{"formula": "CrF3 (chromium fluoride)", "sg": "C2/m", "xc": "r²SCAN+U+rVV10", "conduction-band effective mass along b [m₀]": 3.4, "electron mass 2° off the a-axis [m₀]": 3.9, "electron effective mass at 2° from c* [m₀]": 10}
{"formula": "KSnSb (potassium tin antimonide)", "sg": "P63mc", "xc": "r²SCAN+rVV10", "average QTAIM charge of K [e]": 0.76, "average QTAIM charge of Sn [e]": -0.03, "average QTAIM charge of Sb [e]": -0.73}
{"formula": "amorphous Ge50As17Se33", "xc": "r²SCAN with HSE06's shift", "remark": "a learned potential made the glass; this method failed a lab check: Tauc gap, between like materials", "computed Tauc gap [eV]": 0.443}
{"formula": "Ge5Te6", "sg": "R-3m", "xc": "hybrid DFT (HSE06)", "computed band-gap energy [eV]": 0.00}
{"formula": "SrPb3S4 (strontium lead sulfide)", "sg": "Cmmm", "xc": "DFT-PBEsol", "computed largest energy gap near the Fermi level [eV]": 0.591, "computed energy separation between the highest filled and lowest empty states [eV]": 0.591}
{"formula": "Ca3Fe2N4 (calcium iron nitride)", "sg": "Imm2", "case": "T = 600 K", "xc": "DFT (r2SCAN)", "κph ∥ a [W/m·K]": 1.8, "lattice thermal conductivity along the b axis [W/m·K]": 2.6, "c-axis lattice thermal conductivity [W/m·K]": 1.2}
{"formula": "a-In0.8Al0.11Sn0.09O1.545", "xc": "r²SCAN+rVV10", "remark": "a learned potential made the glass", "constant-volume specific heat (harmonic approximation, 100 K) [kJ/(kg K)]": 0.166, "constant-volume specific heat (harmonic approximation, 150 K) [kJ/(kg K)]": 0.243, "constant-volume specific heat (harmonic approximation, 200 K) [kJ/(kg K)]": 0.303, "constant-volume specific heat (harmonic approximation, 250 K) [kJ/(kg K)]": 0.347, "constant-volume specific heat (harmonic approximation, 300 K) [kJ/(kg K)]": 0.378, "constant-volume specific heat (harmonic approximation, 400 K) [kJ/(kg K)]": 0.418}
{"formula": "CoMn2SiO4", "sg": "Cm", "case": "at 300 K", "xc": "r²SCAN+U", "50% thermal conductivity accumulation frequency [cm-1]": 57, "90% thermal conductivity accumulation frequency [cm-1]": 164}
{"formula": "Zn4HfSn3O12 (zinc hafnium tin oxide)", "sg": "P-1", "xc": "hybrid DFT (HSE06)", "computed band-gap energy [eV]": 3.59}
{"formula": "U2Np3O10 (uranium neptunium oxide)", "sg": "P-1", "xc": "r²SCAN+U", "magnetic moment per atom [μ_B/atom]": 0.87}
{"formula": "Sr4RuO6 (strontium ruthenium oxide)", "sg": "R-3c", "case": "(10-11) facet, terminated by Sr over O, from the bulk band edges", "xc": "hybrid DFT (HSE06)", "surface ionization potential [eV]": 3.63}
{"formula": "C15 HfZn2", "xc": "DFT (r2SCAN)", "Hf-site μ_spin magnitude (incl. SOC) [μB]": 0.61, "total spin mag. moment incl. SO coupling [μB per formula unit]": 1.04}
{"formula": "Co-Ir compound Co3Ir", "sg": "Cmmm", "xc": "DFT (r2SCAN)", "ε1 at 633 nm": -7.6, "ε″(633 nm)": 26}
{"formula": "LaScC2 (lanthanum scandium carbide)", "sg": "C2/m", "xc": "r²SCAN+rVV10", "crystal density [g cm⁻³]": 4.86, "decomposition energy (negative if stable) [meV per atom]": 136, "cohesive energy Ec [eV per atom]": 6.30, "D(EF) [per eV per atom]": 0.21}
{"formula": "MgHgSn2As4 (magnesium mercury tin arsenide)", "sg": "I-4", "case": "Sb(Sn), 2d site at (0, 0.5, 0.75)", "xc": "r²SCAN+rVV10 with HSE06 band edges", "(+/0) level relative to the valence band maximum [eV]": 0.45, "(+/0) level's depth below the conduction band minimum [eV]": 0.00}
{"formula": "orthorhombic Ca3GeO(121) deposited on cubic Ge(110)", "xc": "r²SCAN+rVV10", "work of separation per unit area [J/m²]": 1.71, "shortest film–substrate distance [Å]": 2.33}
{"formula": "BaO3Si", "sg": "P212121", "case": "V(O), Wyckoff 4a (0.24, 0.08, 0.9), at the chemical potential limit that most favors the defect", "xc": "r²SCAN with HSE06 band edges", "remark": "further charges may be stable", "formation energy (EF = Eg/2) [eV]": 0.34}
{"formula": "CsCeCdSe3 (cesium cerium cadmium selenide)", "sg": "Cmcm", "xc": "r²SCAN+rVV10", "B0 [GPa]": 24}
{"formula": "Ti5Ru4Zn", "sg": "P4/mmm", "xc": "DFT (r2SCAN)", "ħω_p,a [eV]": 3.0, "ωp (E ∥ c) [eV]": 1.9}
{"formula": "wurtzite BeO", "sg": "P63mc", "case": "(B(Be) + Li(Be)) complex", "xc": "hybrid DFT (HSE06)", "remark": "B_Be–Li_Be(-6) can rearrange into a lower defect; some electrons of B_Be–Li_Be(-6) may be the host's own; B_Be–Li_Be(-6) may not be converged; shallow levels aren't counted", "most negative stable charge state [e]": -6}
{"formula": "LaZrTaN3", "sg": "P21/m", "xc": "DFT (r2SCAN)", "La 5d PDOS per atom integrated over occupied states": 1.7, "normalized first moment of the occupied La 5d projected density of states about EF [eV]": -3.50, "La 4f PDOS per atom integrated over occupied states": 0.3, "normalized first moment of the occupied La 4f projected density of states about EF [eV]": -2.54, "Zr 4d PDOS per atom integrated over occupied states": 2.3, "normalized first moment of the occupied Zr 4d projected density of states about EF [eV]": -3.56}
{"formula": "δ-NV", "case": "dilute W dopant", "xc": "DFT (r2SCAN)", "remark": "it replaces V; with a chemical potential of -1.42 eV for the replaced atom", "enthalpy of solution from the pure element [eV]": 0.81}
{"formula": "Y3GaSe2", "sg": "Immm", "xc": "HSE03", "lowest zone-center optical phonon frequency (negative if imaginary) [cm-1]": 90.29}
{"formula": "GaS (gallium sulfide)", "sg": "C2/m", "experimental value": "GaS (P63/mmc): volume = 21.57 Å³/atom (diffraction)", "xc": "rVV10", "volume per atom [Å³/atom]": 22.4}